Simulation summary

CuY (Pm3̄m) was studied in r2SCAN meta-GGA, where its electron-phonon mass enhancement parameter λ equals 0.403 and its electron mean free path at room temperature equals 6.497 nm. Within r2SCAN+U, FeCsO₂ (Ima2) is found to have a largest site-resolved magnetic moment of 3.66 Bohr magnetons and an energetic preference for ferromagnetism over the lowest-lying alternative ordering of -356 meV per magnetic atom. Experiment gives FeCsO2 (Pbca) an ordered moment of 3.9 μB (for Fe, neutron powder diffraction). PbSi₃C₃Sn (P3m1) ((0001) in-plane biaxial strain of +1.6%) was studied in r2SCAN+rVV10, where its mean atomic volume equals 15.5 A^3/atom. Mg₃N₂ (R3̄c) was studied in DFT (PBE), where its ΔE_f equals -0.69 eV/atom. Measurements on Mg3N2 (Ia-3) find a formation enthalpy of -461.2 kJ/mol (298 K). Within WC, Zn2TeSe (P-4m2) is found to have a calculated energy band gap of 0.87 eV. In experiments on ZnSe0.5Te0.5 (alloy, F-43m), the band gap is 2.3 eV. WTiN₂ (P6̄m2) was studied in DFT (PBEsol), where its ΔE_f equals -1.20 eV/atom. Mo₃Mn₄O₁₃ (P4̄3m) was studied in r2SCAN+U, where its calculated density equals 1.88 g/cc. Within GFN1-xTB (tight binding), SiSn (P6₃mc) ((0001) in-plane biaxial strain of +1.5%) is found to have an E_strained − E_unstrained of 4.362 meV atom⁻¹ and a mean in-plane normal stress in the tension-positive convention of 1.670 GPa. Within r2SCAN meta-GGA, ThCr2Si2-type Ni₂KSe₂ is found to have a lowest principal plasma energy of 1.81 eV, a total solar absorptance of a smooth, flat surface of 68 % and a light transmittance τ_v of a layer of thickness 200 nm under daylight illumination of 0.0 %. Ni₂Zr₂Mg (P4/mbm) (compare: mixture) was studied in RPBE against the same mixture, where its RPBE energy relative to the mixture of competing phases equals -11 meV atom⁻¹. Within r2SCAN+D4, GaLiTe₂ (P4̄2c) is found to have a mean atomic volume of 29.3 A^3/atom. Within PET-OMAD-S (machine-learned potential), AlGa₂N₃ (I4̄m2) is found to have an average lattice thermal conductivity at room temperature of 103.6 W m⁻¹ K⁻¹, a κ_lat ⊥ c at room temperature of 115.0 W m⁻¹ K⁻¹ and a directionally averaged lattice thermal conductivity at room temperature without isotope scattering of 112.5 W m⁻¹ K⁻¹.